- Ba2PdBi3 (space group Pmm2): r2SCAN+rVV10 (remark: metallic, and in good metals electrons carry most of the heat) B/G 3.78, longitudinal elastic wave velocity (v$_{l}$) 2.58 km s⁻¹, transverse sound velocity 1.14 km s⁻¹, average sound speed v$_{avg}$ 1.29 km s⁻¹, Debye temperature θ$_{D}$ 117 K, minimum lattice thermal conductivity 0.25 W/m·K
- MAX-phase GaV$_{2}$C, ε$_{biax}$ = +1.2% in the (10-10) plane: HSE06 calculated band gap E$_{g}$ 0.00 eV
- ScAg$_{3}$Y$_{2}$S$_{6}$ (space group No. 12): r2SCAN (remark: has imaginary modes) softest phonon mode frequency (negative if unstable) -34 cm^-1, ω$_{max}$ 364 cm^-1, zone-center wavenumber ν$_{LO}$ of the highest longitudinal mode 364 cm^-1
- Ga$_{2}$Ni$_{12}$FeSb (space group No. 139), (112) surface: r2SCAN surface energy per unit area 2.12 J/m2
- AgPt$_{4}$Y$_{2}$Ge$_{3}$ (space group No. 115): r2SCAN optical reflectivity R at 450 nm 40 %, optical reflectivity R at 550 nm 39 %, optical reflectivity R at 633 nm 49 %, optical reflectivity R at 650 nm 53 %
- Ba2Pt (space group R-3m): r2SCAN+rVV10 pressure derivative of the highest mode frequency 7.8 cm-1/GPa, Grüneisen parameter of the highest-frequency mode 1.00, smallest Gruneisen parameter of phonon modes at 50 cm-1 and above 0.1, bulk modulus of elasticity 14 GPa
- C9H4Cl3IO (space group P-1): rVV10 atomic volume 14.7 Å³ per atom [measured: volume 15.76 Å³/atom (296 K, diffraction)]
- hexagonal Nb$_{5}$N$_{6}$(0001)/fcc Au(111) interface: r2SCAN+rVV10 interfacial work of separation 2.64 J/m2, shortest nearest-neighbour distance across the interface 2.86 Å, ΔΦ (film relative to the substrate) -1.71 eV
- WSc$_{6}$O$_{12}$ (space group No. 148), scandium self-interstitial: r2SCAN with HSE06 band edges (remark: further charges may be stable) zero-phonon line (ZPL) for hole capture at q = +2 3.59 eV, reorganisation energy λ for hole capture by a centre of charge +2 1.37 eV, peak photon energy emitted if hole capture by the +2 charge state is radiative 2.22 eV, PL band width W(300 K) for hole capture by the +2 state 0.76 eV
- TiSi$_{3}$C$_{4}$ (space group No. 38), +1.5% [010] uniaxial strain: GFN1-xTB (tight binding) atomic volume 11.4 Å³ per atom
- infinite-layer NiLaO$_{2}$, neutral nickel vacancy, μ_Ni at the Ni-rich limit: r2SCAN+U formation energy before relaxation 0.18 eV, ΔM$_{tot}$ 1.5 μB
- Ag$_{4}$RhLa$_{5}$ (space group No. 123): r2SCAN optical reflectivity R at 450 nm 46 %, optical reflectivity R at 550 nm 53 %, optical reflectivity R at 633 nm 46 %, optical reflectivity R at 650 nm 46 %
- Sr2TeSe2 (space group I4/mmm), at 1 GPa: LAK atomic volume 31.4 Å³ per atom
- a-ZrO$_{2}$ with an Y$_{3}$Pt metal gate: r2SCAN (remark: a learned potential made the glass) work function Φ of the detached electrode 3.09 eV
- AgSi$_{2}$BO$_{6}$ (space group No. 15): r2SCAN Ag 4d PDOS per atom integrated over occupied states 9.9, Ag 4d-band center vs. VBM (occupied states) -1.63 eV, Si 3p PDOS per atom integrated over occupied states 0.9, Si 3p-band center vs. VBM (occupied states) -6.46 eV, B 2p PDOS per atom integrated over occupied states 1.0, B 2p-band center vs. VBM (occupied states) -7.18 eV
- NbTaZnCa$_{3}$O$_{9}$ (space group No. 156): PBEsol electron effective mass m* 2.10 m_e
- WNb$_{3}$Ta$_{4}$ (space group No. 53): r2SCAN small-sphere absorption in water over the 400–700 nm range 14 μm²/μm³, small-sphere absorption in water over the 700–1350 nm range 5.2 μm²/μm³
- monolayer SnSe on Ag(111): r2SCAN+rVV10 with HSE06 band edges (remark: this method failed a lab check: a barrier's change between two contacts, against spectra) n-SBH 0.671 eV, p-SBH 0.874 eV
- InNiMg$_{2}$Ba (space group No. 123): r2SCAN Ni–In nearest-neighbor distance 2.50 Å, Mg–Ni nearest-neighbor distance 2.53 Å, Ba–Mg nearest-neighbor distance 3.56 Å
- PbRb$_{2}$Si$_{2}$O$_{7}$ (space group No. 15): r2SCAN distance to the convex hull 9 meV per atom, atomization energy per atom 5.09 eV atom⁻¹, theoretical density 5.24 g cm⁻³, formation energy E$_{f}$ calculated with spin–orbit coupling (SOC) -2.273 eV atom⁻¹
- Rb2TlNpBr6 (space group P21/c): r2SCAN+rVV10 Np local moment 3.75 μB
- TmNbO$_{4}$ (thulium orthoniobate) (space group No. 15): r2SCAN Bader volume averaged over Tm sites 11.6 Å3, Bader volume averaged over Nb sites 9.5 Å3, Bader volume averaged over O sites 12.5 Å3
- ZnNiGe (space group No. 47): PBEsol bulk modulus B$_{0}$ 118 GPa
- C$_{3}$H$_{16}$N$_{2}$O$_{8}$P$_{2}$ (space group No. 15): HSE06 calculated band gap E$_{g}$ 7.69 eV